Computed values

## alpha-pentatantalum trisilicide in I4/mcm, no. 140
DFT (r2SCAN) results
crystal density: 13.03 g/cm3
decomposition energy (negative if stable): 52 meV per atom
E_coh: 7.30 eV atom⁻¹
DOS(EF): 0.41 per eV per atom
experiment: density 13.06 g/cm³ (given as specific gravity)

## magnesium scandium sulfide in R-3m, no. 166, +3.6% shear strain between [11-20] and [1-100]
r²SCAN+D3(BJ) results
nearest-neighbor distance averaged over all atoms: 2.415 Å
shortest S–neighbor distance in the first coordination shell: 2.341 Å
longest S–neighbour distance in the first coordination sphere: 2.474 Å

## Fd-3m Si(110) on P-3m1 SrMg2As2(0001), fit 2
r²SCAN+rVV10 results
work of separation: 1.02 J/m²
minimum distance across the interface d_min: 2.46 Å
interfacial dipole: 1.56 eV

## Nb4Pt5Sn5 in I-4
DFT (r2SCAN) results
valence-band separation Ev1 − Ev2: 0.09 eV

## Rb2Li4PSb in Pmm2
DFT (PBEsol) results
remark: doubtful
mh* (harmonic average over directions): 0.360 m_0

## CsTbZnSe3 in Cmcm, no. 63, nitrogen-for-selenium substitution, site 4c at 0 0.95 0.25, in the growth that favours it most
r²SCAN+rVV10 with HSE06 band edges results
remark: further charges may be stable
defect formation energy at the valence band maximum (q = +1): 2.79 eV
defect formation energy at the valence band maximum (q = 0): 2.30 eV
defect formation energy at the valence band maximum (q = -1): 2.75 eV

## Sc2Au4ZnAl(01-12) surface in P-3m1, no. 164
DFT (r2SCAN) results
surface formation energy: 1.45 J/m²

## epsilon-nickel nitride, nitrogen hopping between interstitial positions, path: the easiest that leads in all three directions
r²SCAN on a learned potential's paths results
energy barrier for 3D migration: 1.61 eV

## ZnInAlS4 in I-4, no. 82
DFT (r2SCAN) results
remark: doubtful
κL along the c axis at 300 K: 10.87 W m⁻¹ K⁻¹

## CaPb2UO6(001) surface in P2_1/c, no. 14, terminated by PbO over O, from the bulk band edges
hybrid DFT (HSE06) results
surface electron affinity χ: 2.79 eV

## Li3Er2YSe6 in C2/m, no. 12
DFT (r2SCAN) results
valence-band separation Ev1 − Ev2: 0.00 eV

## C10H6Cu2N4 in C2/c, no. 15
r²SCAN+rVV10 results
cell volume per atom: 11.2 Å³/atom
experiment: volume 11.91 Å³/atom (100 K, diffraction)